DFT results

Task: estimate the DFT-r2SCAN result for bcc elemental tantalum (+1.5% isotropic strain within the (001) plane).
Answer: mean atomic volume 18.3 Å3/atom
In experiments on unstrained Ta (Im-3m), the volume is 18.01 Å³/atom (diffraction).